When D019 Al$_3$La is calculated with PBE+D3, the cell volume per atom is 21.5 Å³/atom.
When monoclinic AgLiP$_2$S$_6$ (space group C2/c) is calculated with r2SCAN, the cell volume per atom is 21.1 Å³/atom.
We ran r2SCAN on orthorhombic Au$_2$Y$_3$Si$_3$ (space group Cmcm) and found that its cell volume per atom is 20.2 Å³/atom.
When tetragonal MnBa$_2$Si$_2$O$_7$Cl (space group P4bm) is calculated with r2SCAN+U, the cell volume per atom is 15.2 Å³/atom. When it is measured, the volume is 14.99 Å³/atom (300 K, diffraction).
When orthorhombic InYb$_2$ (space group Pnma) is calculated with r2SCAN, the cell volume per atom is 29.1 Å³/atom.
When monoclinic Co$_2$PoO$_3$Cl$_2$ (space group P2$_1$/m) is calculated with r2SCAN+U+rVV10, the cell volume per atom is 16.8 Å³/atom.
We ran AM05 on rhombohedral Pb$_5$Ge$_2$S$_5$Se$_2$ (space group R3m) and found that its cell volume per atom is 24.6 Å³/atom.
We ran rVV10 on rhombohedral SnAu$_2$Br$_6$ (space group R-3) (4 GPa) and found that its cell volume per atom is 25.8 Å³/atom.
When cubic CdAg (space group Pm-3m) (ε$_{biax}$ = +1.5% in the (001) plane) is calculated with SCAN, the cell volume per atom is 18.4 Å³/atom. As measured, unstrained CdAg (Pm-3m) has a volume of 18.46 Å³/atom (diffraction).
We ran r2SCAN+U on KNa₂PuCl₆ (space group #146) and found that its cell volume per atom is 29.0 Å³/atom.
We ran r2SCAN+rVV10 on Fr2RbScCl6 (space group Fm-3m) and found that its cell volume per atom is 33.8 Å³/atom.
We ran r2SCAN+U on ZnCoSi2O6 (space group Pbca) and found that its cell volume per atom is 10.6 Å³/atom.
When hexagonal SnGe (space group P-6m2) (uniaxially strained by +1.5% along [0001]) is calculated with r2SCAN, the cell volume per atom is 29.1 Å³/atom.
We ran PBEsol on In4Sb3Bi (space group P-43m) and found that its cell volume per atom is 35.4 Å³/atom.
When rhombohedral Ca$_5$Sr$_3$Te$_8$ (space group R-3m) is calculated with r2SCAN+rVV10, the cell volume per atom is 33.8 Å³/atom.
We ran r2SCAN+U on monoclinic FeAgP$_2$O$_7$ (space group P2$_1$/c) and found that its cell volume per atom is 12.0 Å³/atom. Experiment gives it a volume of 11.80 Å³/atom (293 K, diffraction).
When hexagonal Pd$_5$La (space group P6/mmm) is calculated with r2SCAN, the cell volume per atom is 18.4 Å³/atom. Measurements on it find a volume of 17.97 Å³/atom (diffraction).
We ran r2SCAN on Li8CeS6 (space group R-3) and found that its cell volume per atom is 17.4 Å³/atom.
We ran PBEsol on tetragonal AuHf$_2$ (space group I4/mmm) and found that its cell volume per atom is 19.8 Å³/atom. As measured, it has a volume of 20.19 Å³/atom (diffraction).
We ran r2SCAN on Sc4SnGe2 (space group I-42d) and found that its cell volume per atom is 21.4 Å³/atom.
When trigonal Ba$_6$N$_3$ClF$_2$ (space group P-3m1) is calculated with r2SCAN+rVV10, the cell volume per atom is 24.0 Å³/atom.
We ran r2SCAN+rVV10 on rhombohedral Sb and found that its cell volume per atom is 30.7 Å³/atom. When it is measured, the volume is 30.21 Å³/atom (299 K, diffraction).
When cubic Sn$_4$Ir$_4$Ti$_4$Li$_3$Na (space group P-43m) is calculated with r2SCAN, the cell volume per atom is 15.8 Å³/atom.
When tetragonal Mn$_2$Rb$_3$I$_2$Cl$_5$ (space group I4/mmm) is calculated with r2SCAN+U+rVV10, the cell volume per atom is 29.9 Å³/atom.
We ran r2SCAN+rVV10 on monoclinic HfSc$_2$Rb$_2$S$_6$ (space group C2/m) and found that its cell volume per atom is 25.5 Å³/atom.
When tetragonal Mg$_2$YGeN (space group P4/mmm) is calculated with r2SCAN, the cell volume per atom is 17.1 Å³/atom.
When Sc₂SrBaSe₆ (space group Cm) is calculated with PBEsol, the cell volume per atom is 28.0 Å³/atom.
We ran r2SCAN on Y2Ni3RhGe4 (space group P-4m2) and found that its cell volume per atom is 16.1 Å³/atom.
We ran TM on cubic Sn$_7$C (space group P-43m) and found that its cell volume per atom is 29.1 Å³/atom.
We ran r2SCAN+rVV10 on monoclinic SnGaAg$_3$O$_5$ (space group C2/m) and found that its cell volume per atom is 13.3 Å³/atom.
We ran vdW-DF2 on monoclinic C$_6$H$_6$N$_2$OS$_2$ (space group P2$_1$) and found that its cell volume per atom is 11.9 Å³/atom. Measurements on it find a volume of 11.79 Å³/atom (203 K, diffraction).
We ran LDA on tetragonal AlInNa$_2$S$_4$ (space group I-4) and found that its cell volume per atom is 23.3 Å³/atom.